* MoCo (R-3m): DFT-r2SCAN (remark: the magnetic order is undecided) largest atom-resolved magnetic moment 1.95 Bohr magnetons, saturation magnetization 0.52 T, spin polarization ratio at the Fermi energy (absolute value) 4 %, energy gain of the FM state over the most stable alternative spin configuration -6 meV per magnetic atom
* Pr2NiTiO6 (P21/c): r2SCAN+U (remark: 4f moments left out) largest atom-resolved magnetic moment 1.69 Bohr magnetons, saturation magnetization 0.00 T, energy gain of the FM state over the most stable alternative spin configuration -5 meV per magnetic atom
* GdLuScH3O3 (Imm2): DFT-HSE06 largest atom-resolved magnetic moment 6.84 Bohr magnetons, saturation magnetization 0.00 T, energy gain of the FM state over the most stable alternative spin configuration -1 meV per magnetic atom
* HfMn6GaSn5 (P-6m2): DFT-r2SCAN largest atom-resolved magnetic moment 3.49 Bohr magnetons, saturation magnetization 0.00 T, spin polarization ratio at the Fermi energy (absolute value) 0.00 %, energy gain of the FM state over the most stable alternative spin configuration -22 meV per magnetic atom
* Mn3Rh4Ge (Im-3m): r2SCAN+rVV10 largest atom-resolved magnetic moment 3.81 Bohr magnetons, saturation magnetization 1.41 T, spin polarization ratio at the Fermi energy (absolute value) 54 %, energy gain of the FM state over the most stable alternative spin configuration 44 meV per magnetic atom
* CoSc2VN4 (Cmcm): DFT-r2SCAN largest atom-resolved magnetic moment 0.55 Bohr magnetons, saturation magnetization 0.08 T, spin polarization ratio at the Fermi energy (absolute value) 44 %, energy gain of the FM state over the most stable alternative spin configuration 17 meV per magnetic atom
* Gd2O2Te (I4/mmm): DFT-r2SCAN largest atom-resolved magnetic moment 6.85 Bohr magnetons, saturation magnetization 0.00 T, energy gain of the FM state over the most stable alternative spin configuration -6 meV per magnetic atom
* BiCo2O6 (P-31m): DFT-r2SCAN (remark: the magnetic order is undecided) largest atom-resolved magnetic moment 0.43 Bohr magnetons, saturation magnetization 0.17 T, spin polarization ratio at the Fermi energy (absolute value) 72 %, energy gain of the FM state over the most stable alternative spin configuration 4 meV per magnetic atom
* V2O3 (C2/c): r2SCAN+U (remark: the magnetic order is undecided) largest atom-resolved magnetic moment 1.46 Bohr magnetons, saturation magnetization 0.00 T; vs measured: ordered moment 1.2 μB (for V, at a low temperature, by neutron diffraction, on a powder and single crystals)
* Ba2Ti5O9 (Pmm2): r2SCAN+U largest atom-resolved magnetic moment 0.68 Bohr magnetons, saturation magnetization 0.00 T, energy gain of the FM state over the most stable alternative spin configuration -50 meV per magnetic atom
* Ti5V4Fe15Si8 (F-43m): DFT-r2SCAN (remark: the magnetic order is undecided) largest atom-resolved magnetic moment 1.64 Bohr magnetons, saturation magnetization 0.19 T, spin polarization ratio at the Fermi energy (absolute value) 80 %
* NbMoTe4 (P-6m2): r2SCAN+rVV10 (remark: the magnetic order is undecided) largest atom-resolved magnetic moment 0.55 Bohr magnetons, saturation magnetization 0.00 T, spin polarization ratio at the Fermi energy (absolute value) 0.00 %, energy gain of the FM state over the most stable alternative spin configuration -8 meV per magnetic atom
* YB (P6/mmm): r2SCAN+rVV10 largest atom-resolved magnetic moment 0.15 Bohr magnetons, saturation magnetization 0.16 T, spin polarization ratio at the Fermi energy (absolute value) 29 %, energy gain of the FM state over the most stable alternative spin configuration 10.7 meV per magnetic atom
* CoOs3Si6 (P-4c2): DFT-r2SCAN largest atom-resolved magnetic moment 0.48 Bohr magnetons, saturation magnetization 0.05 T, spin polarization ratio at the Fermi energy (absolute value) 20 %, energy gain of the FM state over the most stable alternative spin configuration 7 meV per magnetic atom
* CoPt2 (P-3m1): DFT-r2SCAN (remark: the magnetic order is undecided) largest atom-resolved magnetic moment 2.17 Bohr magnetons, saturation magnetization 0.73 T, spin polarization ratio at the Fermi energy (absolute value) 52 %, energy gain of the FM state over the most stable alternative spin configuration 3 meV per magnetic atom
* Fe9S8 (Fm-3m): DFT-r2SCAN largest atom-resolved magnetic moment 3.42 Bohr magnetons, saturation magnetization 0.00 T, spin polarization ratio at the Fermi energy (absolute value) 0.00 %